Calculations on Au3 Cs3 P2 (space group R-3m) with DFT-r2SCAN yield a ΔH_f of -0.6 eV atom⁻¹.

With DFT-r2SCAN, we obtain for Bi1 Ca2 Pd6 Sb1 (space group C2/m) a ΔH_f of -0.6 eV atom⁻¹.

Calculations on C20H11NO2 (space group C2/c) with r2SCAN+rVV10 yield a ΔH_f of -0.1 eV atom⁻¹.

Calculations on Ti8 W7 (space group P42/mnm) with DFT-r2SCAN yield a ΔH_f of 0.1 eV atom⁻¹.

Calculations on O7 Pb2 Rb2 Ti2 (space group P-3m1) with DFT-r2SCAN yield a ΔH_f of -2.4 eV atom⁻¹.

Calculations on Bi1 Cd4 P2 Rb1 (space group R-3m) with r2SCAN+SOC (remark: doubtful: it includes the strain energy of another functional's geometry) yield a ΔH_f of -0.2 eV atom⁻¹.

Calculations on pyrite-type rhodium(IV) oxide with DFT-PBEsol yield a ΔH_f of -0.8 eV atom⁻¹. In the lab, RhO2 (P42/mnm) shows a formation enthalpy of -244.9 kJ/mol, or -0.8462 eV/atom (powder, 298.15 K, solid-state EMF cell).

Calculations on uranous silicate (space group I41/amd) with r2SCAN+U yield a ΔH_f of -3.4 eV atom⁻¹. In the lab, it shows a formation enthalpy of -1970 kJ/mol (powder, 298 K, oxide melt solution calorimetry).

Calculations on In1 Ni5 Zn4 (space group P4/mmm) with DFT-r2SCAN yield a ΔH_f of -0.2 eV atom⁻¹.

With DFT-r2SCAN, we obtain for La4SnPb3O4 (space group I4mm) a ΔH_f of -2.4 eV atom⁻¹.

Calculations on Ca2 Ge2 Pt3 (space group C2/m) with DFT-r2SCAN yield a ΔH_f of -0.9 eV atom⁻¹.

With BEEF-vdW, we obtain for Co6 Ni1 Ru1 (space group Pmm2) (remark: doubtful: it includes the strain energy of another functional's geometry) a ΔH_f of 0.1 eV atom⁻¹.